Calculations on Ir2HfScCa (I-4m2) with r2SCAN yield an absolute value of the nuclear quadrupole coupling constant of scandium of 12.8 MHz, a max. NQR freq. (Sc) of 2.75 MHz, a principal component of the electric field gradient at the hafnium site of 11.4 ×10²¹ V/m², an EFG asymmetry parameter η at the Hf site of 0.00, an absolute value of the nuclear quadrupole coupling constant of hafnium of 929 MHz and a max. NQR freq. (Hf) of 199 MHz.
Calculations on FeGe (Pnma) with r2SCAN yield a total magnetic moment per atom of 1.00 μB/atom. When FeGe (cubic B20, P213) is measured, the saturation moment per atom is 0.5 μB.
With r2SCAN, we obtain for CuHgCdInTe4 (I-4) an atomic volume of 32.8 Å^3/atom.
With r²SCAN+rVV10, we obtain for C10H12F6NO2P (P-1) a m* of holes at 7° from the c-axis of 6.3 m0 and a hole effective mass at 10 degrees from the direction perpendicular to the bc plane of 12 m0.
With r²SCAN+SOC, we obtain for Co9NbTa2 (R-3m) a Nb orbital moment for magnetization along the c axis of -0.008 Bohr magnetons.
With r²SCAN+rVV10, we obtain for ThKSb2Se6 (P21/c) a valence-band separation E_v1 − E_v2 of 0.00 eV.
With r2SCAN, we obtain for AuCu2La6 (Immm) a 5d-projected electron count per La site in the occupied bands of 2.3, a centre of gravity of the occupied La 5d states with respect to the Fermi energy of -1.36 eV, a 4f-projected electron count per La site in the occupied bands of 0.1, a centre of gravity of the occupied La 4f states with respect to the Fermi energy of -1.25 eV, a 3d-projected electron count per Cu site in the occupied bands of 9.6 and a centre of gravity of the occupied Cu 3d states with respect to the Fermi energy of -3.37 eV.
Calculations on the (11-1) surface of Mg3PdO2(BO3)2 (C2/m) (ending in O over 2 O, from the bulk band edges) with HSE06 yield a surface electron affinity χ of 4.66 eV.